DFT results

rVV10 run on 211 MAX phase AlCTi2 finished: longitudinal acoustic velocity (vL) = 8.52 km s⁻¹, vT = 5.34 km s⁻¹, Debye characteristic temperature = 725 K; vs measured: longitudinal speed of sound = 8500 m/s, or 8.5 km/s (211 MAX phase), transverse speed of sound = 5.4 km/s (211 MAX phase), Debye temperature = 732 K (polycrystal, from elastic constants, ultrasonic speeds of sound)
DFT-r2SCAN run on In2O6Rb2Sn (C2/m) finished: n(Rb 4p) per atom summed over filled states = 5.9, normalized first moment of the occupied Rb 4p projected density of states about the VBM = -9.49 eV, n(In 5s) per atom summed over filled states = 0.6, normalized first moment of the occupied In 5s projected density of states about the VBM = -4.09 eV, n(In 5p) per atom summed over filled states = 0.7, normalized first moment of the occupied In 5p projected density of states about the VBM = -2.42 eV
HSE06 with r2SCAN's spin-orbit shift run on monolayer WSe2 stacked on monolayer BiI3 finished: computed energy gap of BiI3 = 2.16 eV, computed energy gap of WSe2 = 1.72 eV
r2SCAN+rVV10 run on Ca2ZnSb2 (Pnma) finished: average atomic basin volume of calcium from Bader analysis = 15.1 Å3, average atomic basin volume of zinc from Bader analysis = 18.3 Å3, average atomic basin volume of antimony from Bader analysis = 44.9 Å3
DFT-r2SCAN run on Pd5Cd (Cmmm) finished: net magnetic moment μ = 0.0 Bohr magnetons per atom
DFT (LDA) run on As2CaSi (I-42d) finished: computed Eg (direct) = 1.243 eV
DFT-r2SCAN run on Au3Hg (Pm-3m) finished: r.m.s. velocity on the Fermi surface = 12.79 10⁵ m/s, ωp,a = 8.30 eV, plasma frequency for light polarized along b = 8.30 eV, ħω_p,c = 8.30 eV
DFT-r2SCAN run on Ca3LaSn12 (P4/mmm) finished: resistivity–mean free path product along the worst axis = 17.8 ×10⁻¹⁶ Ω m²
DFT-r2SCAN run on CaO (P63/mmc) finished: electron density-of-states effective mass = 1.63 mₑ, valence-band DOS effective mass = 1.70 mₑ, minimum CB to CB+1 separation ΔE_min around the CBM = 0.79 eV, smallest principal value of the conduction-band effective mass tensor = 0.66 mₑ, energy separation to the next conduction band at the CBM = 1.24 eV, closest approach in energy of the top valence band to the next lower band around the VBM = 0.30 eV; vs measured: CaO (phase not stated): electron mass = 0.5 m_e (700 K, Hall mobility)
DFT-r2SCAN run on Li3InSc8Ni4 (I4/mmm) finished: computed energy band gap = 0.0 eV
r2SCAN+rVV10 shifted to the HSE06 gap run on At2CLu2 (P-3m1) finished: computed absorption onset energy minus bandgap = 1.14 eV, direct-transition absorption onset at α = 10 × 10⁴ cm⁻¹ = 1.77 eV, direct absorption coefficient at 589 nm = 21 per μm, ideal solar cell efficiency η (thickness L = 0.5 μm, direct absorption) = 6.0 %
r2SCAN + spin-orbit coupling run on B-V2O5 (C2/c), electrons finished: thermopower at 600 K for a doping level of 1e+18 cm⁻³ = -719 μV/K, thermopower at 600 K for a doping level of 1e+19 cm⁻³ = -521 μV/K, thermopower at 600 K for a doping level of 1e+20 cm⁻³ = -324 μV/K, thermopower at 600 K for a doping level of 1e+21 cm⁻³ = -137 μV/K